DFT results

| Formula | Space group | Case | Method | Remark | Result | observed |
|---|---|---|---|---|---|---|
| trigonal Rb$_2$ZrAs$_2$S$_6$ | P-3 | for T = 300 K | r2SCAN+rVV10 | - | κ$_{ph}$ ∥ a 1.3 W m⁻¹ K⁻¹; b-axis lattice thermal conductivity 1.3 W m⁻¹ K⁻¹; κ$_L$,c 0.70 W m⁻¹ K⁻¹ | - |
| Fe3Sn | P63/mmc | - | DFT-LDA | - | DOS within ~0.2 eV of E$_F$ 0.822 states/eV per atom; spin polarization ratio near the Fermi energy -32.07 %; maximum spin magnetic moment on a single atom 2.092 μ_B | ordered moment 2.2 μB (for Fe, saturation magnetisation) |
| rhombohedral Na$_4$HgP$_2$ | R-3m | - | r2SCAN+rVV10 | - | m$_h$* (ab plane) 1.3 m0; hole effective mass along the c axis 1.7 m0 | - |
| monoclinic Au$_4$Ag$_3$In$_2$ | C2/m | - | DFT (r2SCAN) | - | shortest interatomic distance 2.912 Å | - |
| monoclinic CsLiOsH$_6$ | Cm | - | r2SCAN+SOC | - | r2SCAN band gap with spin-orbit coupling 1.05 eV | - |
| Engel's salt (KMgH$_9$C$_2$O$_{10}$) | - | n-type conduction | HSE06+SOC | - | maximum power factor per unit relaxation time (PF/τ) at 300 K 3.2 ×10¹⁰ W/(m K² s); maximum power factor per unit relaxation time (PF/τ) at 600 K 8.9 ×10¹⁰ W/(m K² s); maximum power factor per unit relaxation time (PF/τ) at 900 K 16 ×10¹⁰ W/(m K² s) | - |
| orthorhombic SrAu$_2$Al$_5$ | Immm | - | DFT (r2SCAN) | - | ε$_2$^inter(0.5 eV) 23; ε$_2$^inter(0.75 eV) 19; ε$_2$^inter(1 eV) 19; ε$_2$^inter(1.25 eV) 20; ε$_2$^inter(1.5 eV) 27; ε$_2$^inter(2 eV) 26 | - |
| monoclinic Cs$_2$Ac$_2$PaSe$_6$ | C2/m | - | r2SCAN+rVV10 shifted to the HSE06 gap | - | n$_∞$ 2.07; electronic dielectric constant 4.30; real part of the complex refractive index at 589 nm 2.17; zero-frequency electronic birefringence Δn(0) 0.121; 589 nm birefringence 0.166; direct optical absorption onset E$_{onset}$ at 1 μm⁻¹ 2.37 eV | - |
| monoclinic In$_2$IrO$_5$ | C2/m | - | DFT (r2SCAN) | the magnetic order is undecided | maximum magnetic moment on an individual atom 0.19 μ_B; spontaneous magnetization 0.01 T; modulus of the electron spin polarization P(E$_F$) 2 %; ferromagnetic stabilization energy relative to the lowest competing magnetic order -1 meV per magnetic atom | - |
| hexagonal SrCo$_2$Al$_9$ | P6/mmm | - | DFT (r2SCAN) | - | mean vibrational wavenumber of the Sr sublattice 85 cm^-1; mean vibrational wavenumber of the Co sublattice 244 cm^-1; mean vibrational wavenumber of the Al sublattice 267 cm^-1 | - |
| tetragonal Zn$_2$SnSiAs$_4$ | I-4 | for T = 300 K | DFT (r2SCAN) | - | cutoff frequency for 50% of the phonon heat transport in 100 nm grains 62 cm^-1; cutoff frequency for 90% of the phonon heat transport in 100 nm grains 139 cm^-1 | - |
| Ba2SnO2S2 | P21/m | - | DFT (PBEsol) | - | median optical transition energy E$_{med}$ 6.256 eV | - |
| Na4MgTeO6 | C2 | O vacancy, site 4c at 0.23 0.48 0.3 | r2SCAN with HSE06 band edges | further charges may be stable | E(+2/+1) - E$_{VBM}$ 1.96 eV; E$_{CBM}$ - E(+2/+1) 2.64 eV; E(+1/0) - E$_{VBM}$ 2.48 eV; E$_{CBM}$ - E(+1/0) 2.13 eV | - |
| monoclinic K$_2$Cd$_3$O$_4$ | C2/c | - | DFT (r2SCAN) | - | m$_e$* (DOS) 0.32 m0; CB effective density of states at 300 K 4.5e+18 cm^-3; energy separation to the next conduction band 2.89 eV; hole effective mass 3.4 m0; hole DOS effective mass 4.5 m0; 300 K effective density of valence-band states N$_V$ 2.4e+20 cm^-3 | - |
| trigonal KCaAsCl$_6$ | P312 | - | r2SCAN+rVV10 | - | m$_e$* (DOS) 2.6 m0; CB effective density of states at 300 K 1e+20 cm^-3; energy separation to the next conduction band 0.21 eV; hole effective mass 9.6 m0; hole DOS effective mass 13 m0; 300 K effective density of valence-band states N$_V$ 1.2e+21 cm^-3 | - |
| monoclinic BaGaUO$_5$ | C2/c | - | r2SCAN+U | - | energy above the ground-state hull 24 meV atom⁻¹; ρ 6.67 g/cm³ | - |
| orthorhombic Ba$_2$PdPtIn$_4$ | Amm2 | - | DFT (r2SCAN) | metallic, and in good metals electrons carry most of the heat | electronic part of the thermal conductivity at 300 K derived from the electrical resistivity via the W–F law 24 W m⁻¹ K⁻¹; bulk modulus divided by modulus of rigidity 2.06; longitudinal speed of sound 3.15 km s⁻¹; shear-wave speed c$_s$ 1.71 km s⁻¹; average sound velocity 1.91 km s⁻¹; T$_D$ 189 K; minimum lattice thermal conductivity κ$_{min}$ 0.40 W m⁻¹ K⁻¹ | - |
| Na2U2O7 | C2/m | - | DFT (r2SCAN) | - | heat of formation -3.02 eV atom⁻¹ | Na2U2O7 (phase not stated): formation enthalpy -3196.1 kJ/mol (298.15 K, solution calorimetry) |
| cubic Pr$_{12}$Ni$_6$Zn | Im-3 | (321) surface plane, non-spin-polarized | DFT (r2SCAN) | perhaps lowered by a distortion | specific surface energy 0.94 J m⁻² | - |
| monoclinic Tl$_3$La$_2$MnS$_6$ | C2/m | - | r2SCAN+rVV10 | - | closest Mn–S contact distance 2.42 Å; closest La–S contact distance 2.86 Å; closest Tl–S contact distance 3.05 Å | - |
| MoCr5 | Cmmm | - | SevenNet-0 (machine-learned potential) | - | G$_{Hill}$ 21.67 GPa; aggregate Young's modulus Y (VRH) 62.68 GPa; isotropic Poisson ratio (VRH) 0.447; v$_L$ (polycrystal) 5.293 km s⁻¹; polycrystalline transverse sound velocity 1.645 km s⁻¹; Debye characteristic temperature from elastic data 241.7 K | - |
| orthorhombic Mg$_{14}$HfZn | Amm2 | - | DFT (r2SCAN) | - | electric field gradient (EFG) V$_{zz}$ at hafnium nuclei 4.66 ×10²¹ V/m²; (V$_{xx}$ − V$_{yy}$)/V$_{zz}$ at the Hf site 0.03; absolute value of eQV_zz/h at the hafnium nucleus 379 MHz; maximum hafnium nuclear quadrupole resonance (NQR) frequency 81.3 MHz; electric field gradient (EFG) V$_{zz}$ at zinc nuclei -5.86 ×10²¹ V/m²; (V$_{xx}$ − V$_{yy}$)/V$_{zz}$ at the Zn site 0.00 | - |
| orthorhombic Sr$_2$UO$_4$ | Pbam | - | r2SCAN+U | - | closest U–O contact distance 2.18 Å; closest Sr–O contact distance 2.48 Å | - |
| triclinic C$_{12}$H$_7$ClFN$_3$ | P-1 | - | r2SCAN+rVV10 shifted to the HSE06 gap | - | n$_∞$ 1.93; electronic dielectric constant 3.74; real part of the complex refractive index at 589 nm 2.05; zero-frequency electronic birefringence Δn(0) 0.779; 589 nm birefringence 0.987; direct optical absorption onset E$_{onset}$ at 1 μm⁻¹ 3.35 eV | - |
| triclinic Er$_2$(C$_2$O$_4$)(HPO$_3$)$_2$·4H$_2$O | P-1 | - | DFT (r2SCAN) | - | closest H–O contact distance 0.97 Å; closest C–O contact distance 1.25 Å; closest H–P contact distance 1.39 Å; closest P–O contact distance 1.52 Å; closest Er–O contact distance 2.26 Å | - |
| triclinic Zn$_3$V$_4$(PO$_4$)$_6$ | P-1 | (001) surface plane, O termination above V, O and P | r2SCAN+U | - | specific surface energy 0.80 J m⁻² | - |
| Ag2Sc2HfS6 | P-31m | electrons | r2SCAN+SOC | The undoped crystal's own electrons and holes change the coefficient by 10 μV/K or more up to 10¹⁸ per cm³ at 900 K, and the second set's often at heavier doping and lower temperature too. Those values hang on the gap, and on giving electrons and holes the same relaxation time. r2SCAN usually makes a gap too narrow. HSE06 gives these bands a gap of 1.82 eV | Seebeck coefficient at 300 K and a carrier concentration of 1e+18 cm⁻³ -554 μV K⁻¹; Seebeck coefficient at 300 K and a carrier concentration of 1e+19 cm⁻³ -357 μV K⁻¹; Seebeck coefficient at 300 K and a carrier concentration of 1e+20 cm⁻³ -175 μV K⁻¹; Seebeck coefficient at 300 K and a carrier concentration of 1e+21 cm⁻³ -52 μV K⁻¹ | - |
| monoclinic Ba$_2$Ag$_2$CuZnF$_{14}$ | C2/c | - | r2SCAN+U | - | electric field gradient (EFG) V$_{zz}$ at copper nuclei -22.1 ×10²¹ V/m²; (V$_{xx}$ − V$_{yy}$)/V$_{zz}$ at the Cu site 0.26; absolute value of eQV_zz/h at the copper nucleus 117 MHz; maximum copper nuclear quadrupole resonance (NQR) frequency 59.4 MHz; electric field gradient (EFG) V$_{zz}$ at zinc nuclei 3.05 ×10²¹ V/m²; (V$_{xx}$ − V$_{yy}$)/V$_{zz}$ at the Zn site 0.46 | - |
| tetragonal BaCuAmO$_2$(BO$_3$) | P4bm | - | r2SCAN shifted to the HSE06 gap | - | ordinary-ray index of refraction at a wavelength of 589 nm 2.59; index of refraction along c at a wavelength of 589 nm 2.01 | - |
| Ag2SiSe3 | P21/c | interstitial Si, in the growth that favours it most | r2SCAN with HSE06 band edges | further charges may be stable | ΔE$_f$(q = -2) with the Fermi energy at the VBM 5.51 eV | - |
| monoclinic KZnGaBr$_4$ | P2$_1$/m | - | r2SCAN+rVV10 | - | energy above the ground-state hull 69 meV atom⁻¹; crystal binding energy relative to isolated atoms 2.79 eV atom⁻¹; ρ 3.86 g/cm³ | - |
| orthorhombic SrCaCdBi$_2$ | Cmc2$_1$ | - | r2SCAN+rVV10 | - | mean atomic volume 33.4 Å³/atom | - |